DFT results

DFT-r2SCAN predicts that CaFeOS (Cmc2$_{1}$) has an E$_{form}$ of -1.91 eV/atom.
DFT-HSE06 gives LiYF4 (I41/a) a calculated E$_{g}$^dir of 10.34 eV. When LiYF4 (I41/a) is measured, the band gap is 10.0 eV (scheelite).
r²SCAN+rVV10 gives rhombohedral KLaTe$_{2}$(01$\bar{1}$2) on a tetragonal Zr$_{3}$GeO$_{8}$(101) substrate a shortest interatomic distance across the interface of 2.19 Å.
r²SCAN + spin-orbit coupling predicts that TeSe$_{3}$O (P1) (remark: The undoped crystal's own electrons and holes change the coefficient by 10 μV/K or more up to 10¹⁸ per cm³ at 900 K, and the second set's often at heavier doping and lower temperature too. Those values hang on the gap, and on giving electrons and holes the same relaxation time. r2SCAN usually makes a gap too narrow. HSE06 gives these bands a gap of 1.70 eV) has a thermopower S (undoped, best-conducting direction, 600 K) of 731 μV K⁻¹, a thermopower S (undoped, best-conducting direction, 900 K) of 508 μV K⁻¹, a Seebeck coeff. (intrinsic, 2nd most conductive direction, 600 K) of -105 μV K⁻¹ and a Seebeck coeff. (intrinsic, 2nd most conductive direction, 900 K) of -68 μV K⁻¹.
PET-OMAD-S (machine-learned potential) predicts that NiGe (nickel germanide) (P2$_{1}$3) has a polycrystalline shear modulus in the Voigt-Reuss-Hill approximation of 28.44 GPa, a VRH Young's modulus of 80.03 GPa, a C$_{11}$ of 177.1 GPa, a C$_{12}$ of 127.2 GPa, a C$_{44}$ of 31.02 GPa and a ν (Hill average) of 0.407.
r²SCAN+U+rVV10 gives (NH$_{4}$)$_{2}$Cu$_{3}$(PO$_{3}$F)$_{4}$ (P2$_{1}$/c) a number of electrons in occupied 2p states per N atom of 4.2, a VBM-referenced center of mass of the occupied N 2p partial DOS of -6.87 eV, a number of electrons in occupied 1s states per H atom of 0.5, a VBM-referenced center of mass of the occupied H 1s partial DOS of -7.13 eV, a number of electrons in occupied 3d states per Cu atom of 9.2 and a VBM-referenced center of mass of the occupied Cu 3d partial DOS of -3.15 eV.
MACE-MPA-0+D3(BJ) (machine-learned potential) predicts that La2YLuO6 (P21/c) has a polycrystalline shear modulus in the Voigt-Reuss-Hill approximation of 66.36 GPa, a VRH Young's modulus of 172.9 GPa, a ν (Hill average) of 0.303, a polycrystalline longitudinal elastic wave velocity v$_{l}$ of 5.719 km/s, an isotropic aggregate V$_{S}$ of 3.043 km/s and a Debye temperature from elastic wave velocities of 412.5 K.
r²SCAN + spin-orbit coupling gives holes in Ba(OCN)I (Pnma) a Seebeck coefficient S at T = 900 K and doping concentration 1e+18 cm⁻³ of 744 μV K⁻¹, a Seebeck coefficient S at T = 900 K and doping concentration 1e+19 cm⁻³ of 546 μV K⁻¹, a Seebeck coefficient S at T = 900 K and doping concentration 1e+20 cm⁻³ of 348 μV K⁻¹ and a Seebeck coefficient S at T = 900 K and doping concentration 1e+21 cm⁻³ of 155 μV K⁻¹.
r²SCAN+rVV10 predicts that ZnGeSe$_{2}$ (P3m1) has an absolute value of eQV_zz/h at the germanium nucleus of 12.5 MHz and a highest Ge NQR frequency of 2.08 MHz.
r²SCAN with HSE06 band edges gives fluorine replacing selenium (FSe) in CuAlSeS (I2$_{1}$2$_{1}$2$_{1}$) a ZPL (h⁺ capture at q = -1) of 1.50 eV, a reorganisation energy λ for hole capture by a centre of charge -1 of 0.30 eV, an average vibrational quantum for hole capture by a center of charge -1 of 31 meV, a classical activation barrier to radiationless hole capture at a centre of charge -1 of 1.20 eV, a peak photon energy emitted if hole capture by the -1 charge state is radiative of 1.20 eV and an emission linewidth at room temperature for hole capture by the -1 charge state of 0.31 eV.
DFT-HSE06 predicts that MgCdCo$_{2}$Ni$_{2}$In$_{2}$ (P$\bar{4}$m2) (1 + 1 superlattice) (remark: doubtful: it includes the strain energy of another functional's geometry) has an E$_{form}$ of -0.11 eV/atom.
DFT-r2SCAN gives the (001) face of Sr-Pt-In compound SrPtIn (Pnma) (Sr-terminated, with Pt beneath) an E$_{surf}$ of 0.91 J/m2.
DFT-HSE06 gives Mg on Y's site in YAlO3 (Pnma) a charge-state transition level (+/−) referenced to the VBM of 0.84 eV and a charge-state transition level (+/−) under the CBM of 6.59 eV.
r²SCAN+rVV10 predicts that the (111) face of Ca-Au-Bi compound Ca$_{3}$Au$_{2}$Bi$_{2}$ (Cmmm) (Au-terminated, with Ca beneath) has a shift of the outer Au atoms toward the vacuum, relative to the slab midplane of -0.24 Å.
r²SCAN50 gives In$_{3}$PAsN (Imm2) a calculated E$_{g}$^dir of 2.060 eV.
DFT-HSE06 gives Li on Nb's site in ilmenite-type LiNbO3 (R-3) a charge-state transition level (4+/3+) referenced to the VBM of 0.62 eV, a charge-state transition level (4+/3+) under the CBM of 4.87 eV, a charge-state transition level (3+/2+) referenced to the VBM of 1.10 eV, a charge-state transition level (3+/2+) under the CBM of 4.39 eV, a charge-state transition level (2+/+) referenced to the VBM of 1.56 eV and a charge-state transition level (2+/+) under the CBM of 3.93 eV.
DFT-r2SCAN predicts that the La-Ir compound LaIr$_{3}$ (R$\bar{3}$m) has a Bader volume averaged over La sites of 19.0 Å3 and a Bader volume averaged over Ir sites of 18.4 Å3.
DFT-r2SCAN gives the Mg-Pd-Ga compound Mg$_{6}$Pd$_{3}$Ga (Cmc2$_{1}$) a mean Bader effective charge Q$_{B}$ of Mg of 1.48 e, a mean Bader effective charge Q$_{B}$ of Pd of -2.41 e and a mean Bader effective charge Q$_{B}$ of Ga of -1.67 e.
DFT-r2SCAN gives the calcium nickel silicide CaNi$_{3}$Si$_{2}$ (P6/mmm) a closest Ni–Si contact distance of 2.33 Å and a closest Ca–Si contact distance of 2.99 Å.
r²SCAN-L gives In2AlTe4 (I-42m) (remark: doubtful: it relaxed to a cell whose proportions differ from the given one's by over 8%) a volume per atom of 36.7 Å^3/atom.
DFT-r2SCAN predicts that Sc$_{6}$Ge$_{2}$SbS$_{3}$ (C2/m) has an absorptive part of the interband relative permittivity at 0.5 eV of 3.7, an absorptive part of the interband relative permittivity at 0.75 eV of 9.2, an absorptive part of the interband relative permittivity at 1 eV of 12, an absorptive part of the interband relative permittivity at 1.25 eV of 13, an absorptive part of the interband relative permittivity at 1.5 eV of 13 and an absorptive part of the interband relative permittivity at 2 eV of 14.
an estimate of Ce³⁺'s light (r²SCAN+U ΔSCF and a learned potential's force constants, scaled to measurement) gives Ba$_{4}$Sr$_{4}$Y$_{4}$Al$_{3}$SiO$_{17}$N$_{2}$F (Cm) (site: Y2) an est. Ce(III) 5d-to-4f transition energy in emission of 1.90 eV.
r²SCAN+rVV10 predicts that SO$_{3}$ (sulfur trioxide) (P2$_{1}$/c) (remark: without LO-TO splitting) has an ω$_{max}$(Γ) of 1523 cm^-1.
r²SCAN+rVV10 gives Sr$_{4}$Se$_{3}$S (R$\bar{3}$m) (at 300 K) a median mean free path of heat-carrying phonons of 33 nm, a κ-weighted median phonon speed of 2.2 km/s and a thermal-conductivity-weighted median phonon lifetime of 15 ps.
r²SCAN with HSE06 band edges predicts that an oxygen-site vacancy (VO) in bridgmanite (magnesium metasilicate) (site 8d at 0.2 0.55 0.7) has a number of unpaired spins in charge state +2 of 0.00, a number of unpaired spins in charge state +1 of 1, a number of unpaired spins in charge state 0 of 0.00, a number of unpaired spins in charge state -1 of 1 and a number of unpaired spins in charge state -2 of 0.00.
r²SCAN+rVV10 gives Ag$_{2}$HgGeSe$_{3}$S (Cm) a mass per unit volume of 6.31 g/cm3, a ΔE vs. competing phases of 24 meV atom⁻¹ and a cohesive energy per atom of 3.02 eV/atom.
DFT-PBEsol gives a neutral Mg vacancy (site 1 of 4) in Mg9In2Al (P4/mmm) (48-atom cell) an electronic density of states near the Fermi level (within about 0.4 eV) of 0.419 states/eV per atom.
r²SCAN+rVV10 gives the iron arsenide FeAs$_{4}$ (C2/m) (remark: doubtful: it includes the strain energy of another functional's geometry) an E$_{form}$ of -0.09 eV/atom.
DFT-HSE06 predicts that Al on Si's site in Li5La5Si4N12 (P-4b2) has a charge-state transition level (0/−) referenced to the VBM of 0.66 eV and a charge-state transition level (0/−) under the CBM of 2.88 eV.
DFT-r2SCAN gives BaLa2WO7 (P21/c) (at 300 K) a median mean free path of heat-carrying phonons of 32 nm, a κ-weighted median phonon speed of 2.4 km/s and a thermal-conductivity-weighted median phonon lifetime of 12 ps.
r²SCAN with HSE06 band edges gives molybdenum at an interstitial site (Mo$_{\mathrm{i}}$) in cubic ceria (remark: further charges may be stable) a charge-state transition level (6+/4+) referenced to the VBM of 1.14 eV, a charge-state transition level (6+/4+) under the CBM of 2.38 eV, a charge-state transition level (4+/3+) referenced to the VBM of 1.73 eV, a charge-state transition level (4+/3+) under the CBM of 1.78 eV, a charge-state transition level (3+/2+) referenced to the VBM of 1.75 eV and a charge-state transition level (3+/2+) under the CBM of 1.77 eV.
DFT-HSE06 predicts that the nickel gold silicide Ni$_{2}$AuSi (P4/mmm) (remark: without LO-TO splitting) has an ω$_{max}$(Γ) of 270 cm^-1.